- Y2RuPdC (P4/mmm): r²SCAN volume 18.7 Å³/atom
- Cd8SeS3Te4 (Pm), at 2 GPa: mBEEF calculated electronic band gap 0.63 eV
- orthorhombic HfSi₂(021)/hexagonal ZrNi₃(101̄0) interface: r2SCAN+rVV10 work of separation 3.91 J m⁻², shortest interfacial contact distance 2.19 Å, Φ(HfSi₂) − Φ(ZrNi₃) -0.02 eV
- HfRhSn (P6̄2m): r²SCAN ⟨q_Bader⟩(Hf) 1.66 e, ⟨q_Bader⟩(Rh) -1.56 e, ⟨q_Bader⟩(Sn) -0.11 e
- ScMgIr₄ (F4̄3m): r²SCAN 3d-projected local density of states at the Fermi level per eV per scandium atom 0.48, 5d-projected local density of states at the Fermi level per eV per iridium atom 1.07
- LaAg₅ (P6/mmm): r²SCAN shortest Ag–Ag bond length 2.80 Å, minimum La–Ag interatomic distance 3.24 Å
- CaMnOS (Cmc2₁), at T = 300 K: r²SCAN upper cut-off frequency enclosing 50% of the integrated spectral thermal conductivity κ(ω) for 100 nm grains 80 cm^-1, upper cut-off frequency enclosing 90% of the integrated spectral thermal conductivity κ(ω) for 100 nm grains 215 cm^-1
- Zr₂InC MAX phase (P6₃/mmc): HSE06+SOC thermoelectric power of the undoped crystal at 300 K with density-of-states scattering -14 μV/K, thermoelectric power of the undoped crystal at 600 K with density-of-states scattering -18 μV/K, thermoelectric power of the undoped crystal at 900 K with density-of-states scattering -17 μV/K
- barium zinc oxide (P3₁21), uniaxial strain ∥ [0001]: +2%, transverse dimensions constant: r2SCANh calculated electronic band gap 3.58 eV
- Ca2Pt4Ge3Bi (P-4m2): r²SCAN Drude plasma energy ħΩ_p 5.02 eV, RMS Fermi velocity 6.77 ×10⁵ m/s, interconnect figure of merit ρλ 13.7 ×10⁻¹⁶ Ω m², minimum plasma frequency 3.61 eV, max. plasma freq. 5.59 eV, figure of merit ρλ along the optimal transport axis 10.6 ×10⁻¹⁶ Ω m²
- Magnéli phase tetravanadium heptoxide: r2SCAN+U bulk modulus B 211 GPa
- CuZn₂AlTe₄ (I4̄), temperature: 300: r²SCAN phonon thermal conductivity along the c axis at 300 K from r2SCAN Boltzmann transport calculations 10.91 W/mK
- BaSi₇P₁₀ (P1), point defect Pᵢ, in the growth environment that most promotes this defect: r2SCAN with HSE06 band edges (remark: further charges may be stable) charge-state +3 formation energy (EF at the VB maximum) -0.47 eV, charge-state +2 formation energy (EF at the VB maximum) 0.14 eV, charge-state +1 formation energy (EF at the VB maximum) 0.92 eV, charge-state 0 formation energy (EF at the VB maximum) 2.27 eV, charge-state -1 formation energy (EF at the VB maximum) 3.72 eV
- Y₂Zn₂Se (R3̄m): r²SCAN ΔEf -1.07 eV/atom
- α-tin(II) oxide: r2SCAN+rVV10 mean Bader atomic volume of tin 21.4 Å³, mean Bader atomic volume of oxygen 13.0 Å³
- zircon gadolinium orthovanadate: LAK ΔEf -3.29 eV/atom
- Fe₃₂O₃₅ (P1): r2SCAN+U highest magnetic moment on any atom 3.90 Bohr magnetons, magnetisation μ0M 0.00 T, energy of the lowest non-ferromagnetic order relative to the ferromagnetic state -61 meV per magnetic atom
- Zr3GeO8 (I-42m): PBEsol volume 10.9 Å³/atom; vs measured: volume 10.91 Å³/atom (diffraction)
- WSb₂S (C2/m): r²SCAN volume 24.3 Å³/atom
- P63mc PbI2(0001) [4H polytype] on R-3m RbSmS2(0001), fit 2: r2SCAN+rVV10 with HSE06 band edges (remark: 4f levels left out) Ev(PbI₂) - Ev(RbSmS₂) -2.16 eV, Ec(PbI₂) - Ec(RbSmS₂) -3.05 eV
- Y₅Ga₂Te (I4/mcm): r²SCAN Y 4d electron count per atom (filled states) 2.1, Y 4d-band center vs. EF (occupied states) -1.60 eV, Ga 4s electron count per atom (filled states) 1.1, Ga 4s-band center vs. EF (occupied states) -6.23 eV, Ga 4p electron count per atom (filled states) 2.5, Ga 4p-band center vs. EF (occupied states) -1.63 eV
- F-43m GaAs(111)B on F-43m CdS(111)A, fit 3: r2SCAN+rVV10 work of separation 1.60 J m⁻², shortest interfacial contact distance 2.37 Å, interface dipole potential step 0.77 eV
- Ba2PdGa4Ge3 (P-4m2): r²SCAN imaginary part of the interband dielectric function at 3 eV 15, imaginary part of the interband dielectric function at 5 eV 7.3
- Ba₂MgB₂S₆ (C2/m), hole-type charge carriers: r2SCAN+SOC thermoelectric power at 300 K and a carrier density of 1e+18 cm⁻³ 585 μV/K, thermoelectric power at 300 K and a carrier density of 1e+19 cm⁻³ 387 μV/K, thermoelectric power at 300 K and a carrier density of 1e+20 cm⁻³ 193 μV/K, thermoelectric power at 300 K and a carrier density of 1e+21 cm⁻³ 46 μV/K
- FeCo3 (I4/mmm): r²SCAN 3d-projected local density of states at the Fermi level per eV per iron atom 0.39, 3d-projected local density of states at the Fermi level per eV per cobalt atom 0.52
- SrCaPd₂Zn₂ (P3̄m1): r²SCAN calculated electronic band gap 0.00 eV
- La₂RhAu₃Sn₄ (P4̄m2): r²SCAN minimum Au–Sn interatomic distance 2.65 Å, minimum Rh–Sn interatomic distance 2.68 Å, minimum La–Rh interatomic distance 3.47 Å
- Rb₂NaRhBr₆ (P3̄m1): r2SCAN+rVV10 ΔEf -1.39 eV/atom
- Sc₂HfPt₂ (P3̄m1): SCAN volume 20.0 Å³/atom
- BaSrCaFeO₆ (F4̄3m): r2SCAN+U (remark: metallic, and in good metals electrons carry most of the heat) Pugh's ductility index (B/G) 2.18, speed of sound (longitudinal) 6.15 km s⁻¹, transverse speed of sound 3.28 km s⁻¹, mean sound velocity vm 3.67 km s⁻¹, Debye temperature θD 458 K, glass limit of κ_lat 1.2 W/mK
- CsNaTe (P4/nmm): r2SCAN+rVV10 shear modulus G 7.4 GPa, Young's modulus (Y) 19.6 GPa, Poisson's ratio σ 0.31, crystallographic density Dx 3.97 g/cm3, bulk modulus (K) 17.5 GPa, elastic anisotropy (universal index) 1.1
- ZrCo₃B (Pm3̄m): HSE06 calculated electronic band gap 0.00 eV